Calculated properties

## VZrS3Se (space group Pm)
PBEsol+DMFT results
electronic heat capacity coefficient γ: 25.866 mJ/(mol K²)

## WP2 (space group C2/m)
PBEsol + SOC results
electron phonon coupling lambda: 0.32
three lowest branches share of lambda: 29 %
superconducting temperature: 0.00 K
superconducting temperature anisotropic: 0.00 K
Sommerfeld coefficient with phonon enhancement: 2.3 mJ/(K² mol of formula units)
states of both spins at Fermi level: 0.24 per eV per atom
observed: WP2 (Cmc21): Sommerfeld coefficient = 1.5 mJ/(mol K²) (at low temperatures, by heat capacity, on single crystals)

## Zn16S15 (space group I-43m)
r2SCAN, harmonic results
ratio of the lowest phonon gap's upper edge to its lower (1 if there is no gap) by r2SCAN: 1.31
zero-point energy by r2SCAN: 38.8 meV per atom
vibrational entropy at 298 K by r2SCAN: 949 J/(mol K)

## HfTiMnIr (space group F-43m)
r²SCAN results
cohesive energy: 5.96 eV/atom
states at Fermi level: 0.17 per eV per atom
unenhanced Sommerfeld coefficient: 1.64 mJ/(mol K²)
density: 12.89 g/cm³
formation energy with spin-orbit coupling: -0.619 eV/atom

## SnTaSb (space group Fddd)
r²SCAN results
energy above hull: 55 meV/atom
cohesive energy: 4.67 eV/atom
states at Fermi level: 0.40 per eV per atom
unenhanced Sommerfeld coefficient: 2.85 mJ/(mol K²)
density: 10.57 g/cm³
formation energy with spin-orbit coupling: -0.077 eV/atom

## Pt6Ge5 (space group P2_1/m)
r²SCAN results
energy above hull: 5 meV/atom
cohesive energy: 5.32 eV/atom
states at Fermi level: 0.18 per eV per atom
unenhanced Sommerfeld coefficient: 4.7 mJ/(mol K²)
density: 13.97 g/cm³
formation energy with spin-orbit coupling: -0.419 eV/atom

## CuRh2Mg (space group C2/m)
r²SCAN results
energy above hull: 91 meV/atom
cohesive energy: 4.28 eV/atom
states at Fermi level: 0.68 per eV per atom
unenhanced Sommerfeld coefficient: 6.40 mJ/(mol K²)
density: 8.80 g/cm³

## TlSc2P (space group R-3m)
r²SCAN results
energy above hull: 0.0 meV/atom
cohesive energy: 4.41 eV/atom
states at Fermi level: 0.53 per eV per atom
unenhanced Sommerfeld coefficient: 4.96 mJ/(mol K²)
density: 6.13 g/cm³
formation energy with spin-orbit coupling: -1.059 eV/atom

## Ir19La5P12 (space group P-62m)
r²SCAN results
energy above hull: 42 meV/atom
cohesive energy: 6.28 eV/atom
states at Fermi level: 0.40 per eV per atom
unenhanced Sommerfeld coefficient: 33.8 mJ/(mol K²)
density: 13.76 g/cm³
formation energy with spin-orbit coupling: -0.826 eV/atom

## cubic Laves phase Mo2Hf
r²SCAN results
specific heat at 300 K: 0.195 J/(g K)
electrons part of heat capacity: 1.2 J/(mol K)

## Sn8Au6Ba (space group R-3)
r²SCAN results
energy above hull: 132 meV/atom
cohesive energy: 3.40 eV/atom
states at Fermi level: 0.44 per eV per atom
unenhanced Sommerfeld coefficient: 15.5 mJ/(mol K²)
density: 9.37 g/cm³
formation energy with spin-orbit coupling: -0.164 eV/atom

## Ni2FeB2 (space group C2/m)
PBEsol+DMFT results
electronic heat capacity coefficient γ: 44.910 mJ/(mol K²)